Calculated properties

formula & space group & system & theory & result & expt. \\
\hline
CsCl-type YRh & - & at: M & r2SCAN, harmonic & r2SCAN ratio of the top to the bottom of the first phonon gap (1 if gapless) 1; zero-point energy E$_{ZP}$ from r2SCAN phonons 23.8 meV atom⁻¹; vibrational entropy S$_{vib}$ at 298 K (r2SCAN) 77.6 J/(mol K); DFT-r2SCAN lowest phonon wavenumber at q = M (negative for an imaginary mode) 90 cm-1 & - \\
ε-titanium(II) hydride & I4/mmm & - & PBEsol with the coupling to phonons & linear specific heat coefficient 2.58 mJ/(mol K²) & TiH2 (phase not stated): Sommerfeld coefficient 4.5 mJ/(mol K²) \\
Zr$_{4}$Sb$_{3}$ & I$\bar{4}$3d & - & PBEsol, quasi-harmonic to first order, at constant pressure, with the electrons' part, if any & PBEsol specific heat at constant pressure at 300 K 173.6 J/(mol K) & - \\
calcite-type magnesium carbonate (MgCO3) & - & - & PET-OMAD-S (machine-learned potential) & lowest ω$_{opt}$(Γ) (< 0 if imaginary) 212.1 cm-1; isotropically averaged linear thermal expansion coefficient (TEC) at 300 K 9.668 ppm/K; macroscopic Grüneisen parameter at 300 K 1.152; heat capacity C$_{p}$ at 300 K 76.30 J/(mol K); S at 298.15 K 65.25 J/(mol K) & linear thermal expansion coefficient 11 10⁻⁶/K (calcite type, mean, one-third of volume expansion), Grüneisen parameter 1.35 (single crystal, 298 K, thermodynamic, with Hill average bulk modulus), heat capacity 75.52 J/(mol K) (298 K), standard entropy 65.7 J/(mol K) (298 K) \\
B2 YZn & Pm-3m & - & PBEsol & isotropically averaged linear thermal expansion coefficient (TEC) at 300 K 12.11 ppm/K; macroscopic Grüneisen parameter at 300 K 1.257; heat capacity C$_{p}$ at 300 K 50.62 J/(mol K); S at 298.15 K 83.98 J/(mol K) & - \\
Re$_{2}$Sb$_{4}$O$_{13}$ & P2$_{1}$/c & - & a learned potential, harmonic, at constant volume, on a structure that the potential relaxed and DFT didn't & harmonic vibrational heat capacity at T = 298 K using a machine-learning force field (MLFF) 365 J/(mol K) & - \\
Cs$_{2}$LiLuCl$_{6}$ & Fm$\bar{3}$m & - & PBEsol, harmonic & ω$_{max}$ (PBEsol phonons) 288 cm-1; largest imaginary phonon frequency from PBEsol (shown as negative, 0 if none) 0 cm-1; PBEsol frequency of the lowest zone-center optical mode (imaginary given as negative) 49 cm-1; constant-volume heat capacity at 298 K (PBEsol, harmonic approximation) 240 J/(mol K); PBEsol frequency of the octahedral tilting mode (imaginary modes shown as negative) 49 cm-1 & - \\
SrGaSiH & P3m1 & - & PBEsol & isotropically averaged linear thermal expansion coefficient (TEC) at 300 K 13.33 ppm/K; macroscopic Grüneisen parameter at 300 K 1.177; heat capacity C$_{p}$ at 300 K 76.00 J/(mol K); S at 298.15 K 101.12 J/(mol K) & - \\
Cd$_{2}$(CN$_{2}$)F$_{2}$ & P2/m & - & PBEsol, quasi-harmonic to first order, at constant pressure & PBEsol specific heat at constant pressure at 300 K 137.9 J/(mol K) & - \\
LiMn2FeO6 & R3 & - & PBEsol, harmonic & edge ratio ν$_{high}$/ν$_{low}$ of the lowest-frequency vibrational band gap calculated with PBEsol (1 if no gap opens) 1.02; PBEsol zero-point energy 71.8 meV atom⁻¹; vibrational entropy at 298 K (PBEsol) 153 J/(mol K) & - \\
zinc-blende GaP & F-43m & - & PBEsol & isotropically averaged linear thermal expansion coefficient (TEC) at 300 K 4.881 ppm/K; macroscopic Grüneisen parameter at 300 K 0.702; heat capacity C$_{p}$ at 300 K 43.76 J/(mol K); S at 298.15 K 52.40 J/(mol K) & linear thermal expansion coefficient 5.3 10⁻⁶/K (zincblende, 300 K), Grüneisen parameter 0.76 (high-temperature value, thermal expansion), heat capacity 43.64 J/(mol K), standard entropy 12.5 cal/(mol K) (298 K) \\
MgAgSb (magnesium silver antimonide) & F$\bar{4}$3m & - & LDA & lowest ω$_{opt}$(Γ) (< 0 if imaginary) 143.2 cm-1; isotropically averaged linear thermal expansion coefficient (TEC) at 300 K 15.10 ppm/K; macroscopic Grüneisen parameter at 300 K 1.825; heat capacity C$_{p}$ at 300 K 73.92 J/(mol K); S at 298.15 K 116.28 J/(mol K) & linear thermal expansion coefficient 21 10⁻⁶/K (300 to 693 K, high-temperature powder X-ray diffraction) \\
InGaO2 & R-3m & - & PET-OMAD-S (machine-learned potential) & S at 298.15 K 91.96 J/(mol K) & - \\
RbNaCdTe$_{2}$ & I$\bar{4}$m2 & element: Rb & a learned potential, harmonic, on a structure that the potential relaxed and DFT didn't & MLIP ratio of the top to the bottom of the first phonon gap (1 if gapless) 1.54; ZPE (MLIP) 18.9 meV atom⁻¹; S$_{vib}$ (298 K, MLIP) 238.5 J/(mol K); centroid of the Rb partial VDOS from a machine-learned force field (MLFF) 52 cm-1; rms displacement of Rb along one axis at 298 K from a machine-learned potential 0.195 angstrom & - \\
cubic nickel diphosphide (NiP2) & Pa$\bar{3}$ & - & PET-OMAD-S (machine-learned potential) & lowest ω$_{opt}$(Γ) (< 0 if imaginary) 147.8 cm-1; isotropically averaged linear thermal expansion coefficient (TEC) at 300 K 8.621 ppm/K; macroscopic Grüneisen parameter at 300 K 1.576; heat capacity C$_{p}$ at 300 K 63.51 J/(mol K); S at 298.15 K 59.94 J/(mol K) & heat capacity 66.96 J/(mol K) (cubic pyrite type, ceramic, 303.64 K, calorimetry with 4He cooling); NiP2 (C2/c): standard entropy 73.3 J/(mol K) (298 K) \\
LiV$_{2}$O$_{4}$ & Fd$\bar{3}$m & double counting: fixed, kelvin: 600 & PBEsol+DMFT at 600 K with a fixed double counting, paramagnetic & band gap of the paramagnetic state from DMFT 0.0 eV; m*/m$_{band}$ (DMFT) 3.4; coefficient of the T-linear electronic heat capacity per formula unit in DMFT 131.7 mJ/(mol K²); largest long-lived local moment of the paramagnet along a single axis from dynamical mean-field theory 1.2 μ_B; largest equal-time local moment ⟨m_z²⟩^(1/2) from dynamical mean-field theory (DMFT) 1.80 μ_B & LiV2O4 (Fd-3m): Sommerfeld coefficient 427 mJ/(mol K²) (extrapolated to 0 K, by heat-pulse calorimetry, on a polycrystal) \\
Cd$_{3}$HgS$_{4}$ & P$\bar{4}$m2 & - & PET-OMAD-S (machine-learned potential) & lowest ω$_{opt}$(Γ) (< 0 if imaginary) 29.73 cm-1; isotropically averaged linear thermal expansion coefficient (TEC) at 300 K 3.370 ppm/K; macroscopic Grüneisen parameter at 300 K 0.389; heat capacity C$_{p}$ at 300 K 186.32 J/(mol K); S at 298.15 K 307.36 J/(mol K) & - \\
hollandite KRu$_{4}$O$_{8}$ & - & - & PBEsol+DMFT at 600 K & magnetic-ion PDOS normalized to the total DOS at the poorer DMFT gap edge (0 when the gap is absent or determined by a wide band) 0.0 %; electronic heat capacity coefficient by DMFT 40 mJ/(mol K²) & - \\
rock-salt NaCl & Fm-3m & - & LDA & isotropically averaged linear thermal expansion coefficient (TEC) at 300 K 31.78 ppm/K; macroscopic Grüneisen parameter at 300 K 1.609; heat capacity C$_{p}$ at 300 K 49.60 J/(mol K); S at 298.15 K 67.90 J/(mol K) & linear thermal expansion coefficient 40.5 10⁻⁶/K (288 to 343 K), Grüneisen parameter 1.61 (298 K, from expansion), heat capacity 50.51 J/(mol K) (298 K), standard entropy 17.2 cal/(mol K) (298 K, heat capacity integration) \\
Hf$_{2}$TaC$_{2}$N & P$\bar{3}$m1 & - & PET-OMAD-S (machine-learned potential) & lowest ω$_{opt}$(Γ) (< 0 if imaginary) 109.3 cm-1; isotropically averaged linear thermal expansion coefficient (TEC) at 300 K 5.546 ppm/K; in-plane (⊥ c) coefficient of linear thermal expansion at 300 K 5.534 ppm/K; c-axis coefficient of thermal expansion (CTE) at 300 K 5.569 ppm/K; macroscopic Grüneisen parameter at 300 K 1.610; heat capacity C$_{p}$ at 300 K 113.64 J/(mol K) & - \\
3C-SiC & F-43m & at 4 GPa & PBE & isotropically averaged linear thermal expansion coefficient (TEC) at 300 K 2.239 ppm/K; macroscopic Grüneisen parameter at 300 K 0.704; heat capacity C$_{p}$ at 300 K 27.10 J/(mol K); S at 298.15 K 16.908 J/(mol K) & SiC (phase not stated) at ambient pressure: Grüneisen parameter 0.76 (high-temperature value, thermal expansion); SiC (β, F-43m) at ambient pressure: linear thermal expansion coefficient 4 10⁻⁶/K (polycrystal, 293 to 1273 K, CVD, theoretically dense), heat capacity 27.6 J/(mol K) (298 K, whisker); SiC (β, cubic, F-43m) at ambient pressure: standard entropy 16.61 J/(mol K) (298 K) \\
CsBiSe2 & R-3m & - & PBEsol & S at 298.15 K 195.64 J/(mol K) & - \\
Ag (metallic silver) & Fm$\bar{3}$m & - & PBEsol & isotropically averaged linear thermal expansion coefficient (TEC) at 300 K 16.68 ppm/K; macroscopic Grüneisen parameter at 300 K 2.446; heat capacity C$_{p}$ at 300 K 25.31 J/(mol K); S at 298.15 K 41.20 J/(mol K) & linear thermal expansion coefficient 19 10⁻⁶/K (at STP), Grüneisen parameter 2.35 (high-temperature harmonic limit, corrected to fixed volume, thermal expansion and bulk modulus), heat capacity 25.4 J/(mol K) (fcc, 298 K), standard entropy 42.6 J/(mol K) (298.15 K, evaluated compilation) \\
layered lithium iron dioxide (LiFeO2) & - & - & a learned potential, quasi-harmonic to first order, at constant pressure, on a structure that the potential relaxed and DFT didn't & constant-pressure heat capacity at 300 K from a machine-learning potential 79.6 J/(mol K) & LiFeO2 (phase not stated): heat capacity 19.81 cal/(mol K) (298.15 K) \\
Cs$_{2}$Rb$_{3}$AgSb$_{2}$ & R$\bar{3}$m & element: Rb & r2SCAN+rVV10, harmonic & r2SCAN ratio of the top to the bottom of the first phonon gap (1 if gapless) 1.23; zero-point energy E$_{ZP}$ from r2SCAN phonons 12.3 meV atom⁻¹; vibrational entropy S$_{vib}$ at 298 K (r2SCAN) 455.2 J/(mol K); Rb phonon band center from r2SCAN 62 cm-1; average force constant of the Rb atoms from the r2SCAN meta-GGA 23 N/m; r2SCAN rms vibrational amplitude of Rb per Cartesian direction at 0 K 0.0636 angstrom & - \\
Sr$_{3}$NBi & Pm$\bar{3}$m & - & PBEsol & isotropically averaged linear thermal expansion coefficient (TEC) at 300 K 13.55 ppm/K; macroscopic Grüneisen parameter at 300 K 1.374; heat capacity C$_{p}$ at 300 K 120.20 J/(mol K); S at 298.15 K 201.85 J/(mol K) & - \\
CsBaBi & Pnma & element: Ba & r2SCAN, harmonic & r2SCAN ratio of the top to the bottom of the first phonon gap (1 if gapless) 1; zero-point energy E$_{ZP}$ from r2SCAN phonons 10.7 meV atom⁻¹; vibrational entropy S$_{vib}$ at 298 K (r2SCAN) 178.2 J/(mol K); Ba phonon band center from r2SCAN 73 cm-1; average force constant of the Ba atoms from the r2SCAN meta-GGA 48 N/m; r2SCAN rms vibrational amplitude of Ba per Cartesian direction at 0 K 0.0455 angstrom & - \\
quadruple perovskite CaCu$_{3}$Fe$_{4}$O$_{12}$ & Im$\bar{3}$ & element: Cu & PBEsol, harmonic & edge ratio ν$_{high}$/ν$_{low}$ of the lowest-frequency vibrational band gap calculated with PBEsol (1 if no gap opens) 1.06; PBEsol zero-point energy 70.0 meV atom⁻¹; vibrational entropy at 298 K (PBEsol) 324 J/(mol K); PBEsol copper phonon band center 245 cm-1; Cu-sublattice mean force constant with the PBEsol functional 287 N/m; one-dimensional root mean square displacement of copper atoms at 0 K (PBEsol) 0.0365 angstrom & - \\
HfSiSe (hafnium silicon selenide) & P4/nmm & - & PET-OMAD-S (machine-learned potential) & lowest ω$_{opt}$(Γ) (< 0 if imaginary) 91.24 cm-1; isotropically averaged linear thermal expansion coefficient (TEC) at 300 K 9.578 ppm/K; macroscopic Grüneisen parameter at 300 K 1.506; heat capacity C$_{p}$ at 300 K 69.57 J/(mol K); S at 298.15 K 89.22 J/(mol K) & - \\
Ra2BaAg3P3 & P-62m & element: Ba & PBEsol, harmonic & edge ratio ν$_{high}$/ν$_{low}$ of the lowest-frequency vibrational band gap calculated with PBEsol (1 if no gap opens) 1.19; PBEsol zero-point energy 23.2 meV atom⁻¹; vibrational entropy at 298 K (PBEsol) 379.8 J/(mol K); constant-volume heat capacity at 298 K (PBEsol, harmonic approximation) 216.0 J/(mol K); PBEsol barium phonon band center 80 cm-1; one-dimensional root mean square displacement of barium atoms at 298 K (PBEsol) 0.104 angstrom & - \\
Cu$_{4}$VSCl$_{6}$ & F$\bar{4}$3m & - & PET-OMat, quasi-harmonic to first order, at constant pressure, on a structure that the potential relaxed and DFT didn't & constant-pressure heat capacity at 300 K from a machine-learning potential 283 J/(mol K) & - \\
Pt3AuZn4 & I4/mmm & - & PET-MAD, harmonic, at constant volume, on a structure that the potential relaxed and DFT didn't & harmonic vibrational heat capacity at T = 298 K using a machine-learning force field (MLFF) 192.0 J/(mol K) & - \\